ScCd (Pm-3m) (on the lattice of AgCd) was studied in SCAN, where its computed band gap equals 0.0 eV.
Within r2SCAN+rVV10, NbOF$_3$ (Cmcm) is found to have a formation energy of -3.3 eV per atom.
Within HSE, cotunnite-type PbF$_2$ is found to have a computed least direct gap of 5.78 eV. In experiments on PbF2 (cubic, Fm-3m), the band gap is 5.0 eV.
CeMoO$_3$ (Pnma) was studied in a test of r2SCAN+U's magnetic order (no splitting calculated), where its mean altermagnetic splitting in HSE06 equals 0.000 eV.
SrLa$_2$Au$_3$Te$_3$ (P$\bar{6}$2m) was studied in GGA-PBE, where its volume equals 30 Å³ per atom.
Within r2SCAN+rVV10, CsSbSe$_2$ (C2/c) is found to have a density of 4.32 g/cm³, an energy above competing phases of 36 meV/atom and a cohesive energy of 3.06 eV/atom. Experimentally, CsSbSe2 (P21/c) has a density of 4.92 g/cm³ (direct density measurement).
Within r²SCAN, ordered K$_{0.25}$Na$_{0.75}$MgBO$_3$ (R3) (remark: without LO-TO splitting) is found to have a highest zone-center phonon frequency of 1332 cm⁻¹.
Within HSE06@PBE, w-AlN ((0001) in-plane biaxial strain of +1%) is found to have a computed band gap of 5.3 eV. Measurements on unstrained AlN (wurtzite, P63mc) find a band gap of 6.2 eV (298 K).
Ti3AlB (Pm-3m) was studied in GGA-PBE, where its formation energy equals -0.4 eV per atom.
perovskite caesium cadmium fluoride was studied in GGA-PBEsol, where its mean electron effective mass equals 0.40 electron masses.
Within HSE, γ-CuBr (F$\bar{4}$3m) is found to have a computed band gap of 2.2 eV. Experimentally, it has an optical gap of 2.97 eV (the lowest exciton, extrapolated to 0 K).
Within r2SCAN+rVV10, Cd$_3$MnSe$_4$ (P3m1) is found to have a formation energy of -0.8 eV per atom.
ScCo$_2$Ge$_2$ (I4/mmm) (wavelength: 633, thickness: 10) was studied in PBEsol, from the optical spectrum, where its plasma energy of the free electrons equals 3.77 eV.
Within r2SCAN+rVV10, KFeI$_4$ (I4$_1$/a) is found to have a formation energy of -0.8 eV per atom.
Within r²SCAN, GdCo$_3$ (C2/m) is found to have a computed band gap of 0.0 eV.
ordered CsPbCl$_{1.5}$I$_{0.5}$Br (Pmm2) was studied in GGA-PBE, where its hole mass (harmonic mean over directions) equals 0.183 m_e.
Within r2SCAN, for the best-conducting or the mean polarisation, PtCu$_4$Al$_2$ (R$\bar{3}$m) (remark: above a zero of ε1 at 2.70 eV that is too damped to count) is found to have an energy of the lowest plasmon for the best-conducting or the mean polarisation of 17.03 eV.
Cs3RbF4 (Pm-3m) was studied in GGA-PBEsol, where its formation energy equals -2.7 eV per atom.
Within PET-OMAD-S (machine-learned potential), Na$_3$Sc$_2$InS$_6$ (C2/m) is found to have a bulk modulus of 51 GPa.
Li$_2$Hg$_3$PbBi$_4$ (P4/mmm) was studied in r2SCAN, from the optical spectrum, where its plasma energy of the free electrons equals 7.31 eV.
Within r²SCAN, BaHPO3 (R3m) is found to have an electronic permittivity by r2SCAN of 2.87.
the rock-salt PbTe(001) surface (Fm$\bar{3}$m) (9.8 Å thick film) was studied in HSE06@PBE, where its surface electron affinity equals 3.6 eV. As measured, PbTe (cubic, Fm-3m) has a surface electron affinity of 4.6 eV (298 K).
Si2GeO6 (C222) (+2.4% uniaxial strain along [100], other dimensions held) was studied in GGA-PBEsol (remark: doubtful), where its energy relative to the unstrained cell equals 4.507 meV/atom.
CrSn2TaO6 (R3) was studied in r²SCAN, where its formation energy equals -2.2 eV per atom.
In$_3$Sb$_2$As (I$\bar{4}$m2) was studied in HSE, where its computed least direct gap equals 0.20 eV.
YMnIn (P6$_3$/mmc) was studied in r²SCAN, where its density equals 6.15 g/cm³, its energy above competing phases equals 32 meV/atom, its cohesive energy equals 3.63 eV/atom and its states at Fermi level equals 0.52 per eV per atom.
MgCrO$_4$ (Cmcm) was studied in r²SCAN, where its density equals 3.22 g/cm³ and its cohesive energy equals 5.04 eV/atom.
Within Boltzmann equation in PET-MAD, on a structure that the potential relaxed and DFT didn't, calcite-type ScBO$_3$ (R$\bar{3}$c) (temperature: 300) is found to have a share of the lattice thermal conductivity that is tunnelling between modes at 300 K by the Boltzmann equation in a learned potential of 3 %, a share of the heat-carrying phonons' scattering that is by four-phonon collisions at 300 K by the Boltzmann equation in a learned potential of 6 % and a free path beyond which half of the heat is carried at 300 K by the Boltzmann equation in a learned potential of 29.4 nm.
Within PBE+D4, Bi$_2$O$_2$Se (I4/mmm) ((001) in-plane biaxial strain of +1.5%) is found to have a volume of 19 Å³ per atom. Experiment gives unstrained Bi2O2Se (I4/mmm) a volume of 18.49 Å³/atom (diffraction).
Within PBE0@PBE, zinc-blende GaP (F-43m) (at 1.5 GPa) is found to have a computed band gap of 2.9 eV. Experimentally, GaP (F-43m) at ambient pressure has a band gap of 2.26 eV (300 K).
Within GGA-PBE, CaGaSnH (P3m1) is found to have a formation energy of -0.4 eV per atom.
Ni$_7$O$_8$ (Fm$\bar{3}$m) was studied in HSE, where its band gap by HSE06 equals 2.51 eV.